When orthorhombic cobalt(III) oxide (space group Pbcn, orthorhombic) is calculated with r2SCAN+U, the theoretical direct gap Eg^dir is 2.30 eV.
We ran HSE06 + spin-orbit coupling on free holes in trigonal Sr5Bi2Te2S6 (space group P-3m1, trigonal) and found that its Seebeck coefficient at 900 K and a carrier concentration of 1e+18 cm⁻³ is 24 μV/K, its Seebeck coefficient at 900 K and a carrier concentration of 1e+19 cm⁻³ is 296 μV/K and its Seebeck coefficient at 900 K and a carrier concentration of 1e+20 cm⁻³ is 130 μV/K.
When NiSi2P3 (space group Imm2) is calculated with r²SCAN, the unit-cell parameter a is 3.517 Å, the unit cell dimension b is 11.08 Å, the lattice parameter c is 5.281 Å, the calculated density is 3.355 g/cc and the average nearest-neighbor distance ⟨dNN⟩ is 2.206 Å. As measured, it has a = 3.505, b = 11.071, c = 5.307 Å (X-ray diffraction, on the paper's own axes).
When Sn on Sb's site in Hf2Pd2AlSb (space group I-42d) (in the growth that favours it most) is calculated with r2SCAN with HSE06 band edges, the ΔHf (EF = E_VBM + Eg/2) is 0.42 eV.